Calculated properties

Cu2SiO4 (I-42d, No. 122)
functional: r²SCAN
remark: doubtful; without LO-TO splitting
highest zone-center phonon frequency: 896 cm⁻¹

SrFeC2O6 (P-1, No. 2)
functional: r2SCAN+U
remark: without LO-TO splitting
highest zone-center phonon frequency: 1455 cm⁻¹

Zn3Hg2MgSe6 (P3m1, No. 156)
functional: PET-OMAD-S+D3(BJ) (machine-learned potential)
remark: without LO-TO splitting
highest zone-center phonon frequency: 318 cm⁻¹

ZnCuCl3 (Cmc21, No. 36)
functional: HSE06+D3(BJ)
remark: without LO-TO splitting
highest zone-center phonon frequency: 320 cm⁻¹

Ca2TaWO6 (R3)
functional: r2SCAN+U
remark: without LO-TO splitting
highest zone-center phonon frequency: 806 cm⁻¹

V5TaC4 (P4/m, No. 83)
functional: GGA-PBEsol
remark: without LO-TO splitting
highest zone-center phonon frequency: 632 cm⁻¹

TiSe (P-6m2, No. 187)
functional: CHGNet 0.3.0 (machine-learned potential)
remark: without LO-TO splitting
highest zone-center phonon frequency: 212 cm⁻¹

ordered Si0.5Sn0.5 (P63mc, No. 186)
functional: PET-OMat-S (machine-learned potential)
remark: without LO-TO splitting
highest zone-center phonon frequency: 336 cm⁻¹

BaRhV2O8 (P-3)
functional: r²SCAN
remark: has imaginary modes; without LO-TO splitting
highest zone-center phonon frequency: 936 cm⁻¹

BaZnGa3 (I-4m2)
functional: PET-MAD-S 1.6 (machine-learned potential)
remark: without LO-TO splitting
highest zone-center phonon frequency: 179 cm⁻¹

Li2HCl (R-3m, No. 166), +3% isotropic strain within the (0001) plane
functional: PET-OMat-S (machine-learned potential)
remark: without LO-TO splitting
highest zone-center phonon frequency: 782 cm⁻¹

VAl2O5 (Cmcm, No. 63)
functional: HSE06
remark: without LO-TO splitting
highest zone-center phonon frequency: 928 cm⁻¹

Mg4TaNbN6 (Cm), +2.4% biaxial strain in the (100) plane
functional: GGA-PBEsol
remark: without LO-TO splitting
highest zone-center phonon frequency: 829 cm⁻¹

MgSe2 (Pnnm, No. 58)
functional: r²SCAN
remark: without LO-TO splitting
highest zone-center phonon frequency: 279 cm⁻¹

NaKSO4 (P3m1, No. 156)
functional: r²SCAN
remark: has imaginary modes; without LO-TO splitting
highest zone-center phonon frequency: 1212 cm⁻¹

CdBa3O4 (Cmmm, No. 65)
functional: GGA-PBEsol
remark: without LO-TO splitting
highest zone-center phonon frequency: 440 cm⁻¹

BiY2SbS6 (Pm, No. 6)
functional: GGA-PBEsol
remark: without LO-TO splitting
highest zone-center phonon frequency: 322 cm⁻¹

SnTi3O8 (P2/m, No. 10)
functional: HSE06
remark: without LO-TO splitting
highest zone-center phonon frequency: 816 cm⁻¹

ordered Zn0.75Cd0.25Te (Amm2, No. 38)
functional: SevenNet-l3i5 (machine-learned potential)
remark: without LO-TO splitting
highest zone-center phonon frequency: 177 cm⁻¹

ZnAgTe2 (I-42d, No. 122)
functional: r2SCAN+rVV10
remark: without LO-TO splitting
highest zone-center phonon frequency: 183 cm⁻¹

Hg5SSe4 (I-4)
functional: GGA-PBEsol
remark: without LO-TO splitting
highest zone-center phonon frequency: 245 cm⁻¹

CsScSSe (R3m)
functional: LDA
remark: without LO-TO splitting
highest zone-center phonon frequency: 307 cm⁻¹

Ti3Co2Au3 (P-62m)
functional: GGA-PBEsol
remark: without LO-TO splitting
highest zone-center phonon frequency: 246 cm⁻¹

HfS2 (Pca21)
functional: MACE-MPA-0 (machine-learned potential)
remark: without LO-TO splitting
highest zone-center phonon frequency: 331 cm⁻¹
experiment: HfS2 (P-3m1): highest zone-centre phonon 336 cm⁻¹ (single crystal, Raman scattering)

NH4VO3 (Pbcm)
functional: r2SCAN+rVV10
remark: has imaginary modes; without LO-TO splitting
highest zone-center phonon frequency: 3424 cm⁻¹

SnGe5 (P3m1, No. 156), pressurized to 1.5 GPa
functional: GFN1-xTB (tight binding)
remark: without LO-TO splitting
highest zone-center phonon frequency: 258 cm⁻¹

rhombohedral Se (R-3), at 4 GPa
functional: HSE06+D3
remark: without LO-TO splitting
highest zone-center phonon frequency: 259 cm⁻¹
experiment: Se (trigonal selenium, P3121) at ambient pressure: highest zone-centre phonon 237 cm⁻¹ (single crystal, A1, Raman)

defect chalcopyrite Al2HgS4
functional: r²SCAN
remark: without LO-TO splitting
highest zone-center phonon frequency: 452 cm⁻¹

In2Ga3N5 (R3m)
functional: PET-MAD-S 1.6 (machine-learned potential)
remark: without LO-TO splitting
highest zone-center phonon frequency: 714 cm⁻¹

Au2K3I (P4/mmm, No. 123)
functional: r²SCAN
remark: without LO-TO splitting
highest zone-center phonon frequency: 140 cm⁻¹

Hf4Ba5S13 (I4/mmm, No. 139)
functional: r2SCAN+rVV10
remark: without LO-TO splitting
highest zone-center phonon frequency: 422 cm⁻¹

ZnMg3S2Te2 (Pmm2, No. 25)
functional: GGA-PBEsol
remark: without LO-TO splitting
highest zone-center phonon frequency: 342 cm⁻¹